For rhenium (Re), the first ionisation energy is 7.83 eV. Osmium (Os)'s first ionisation energy is 8.44 eV.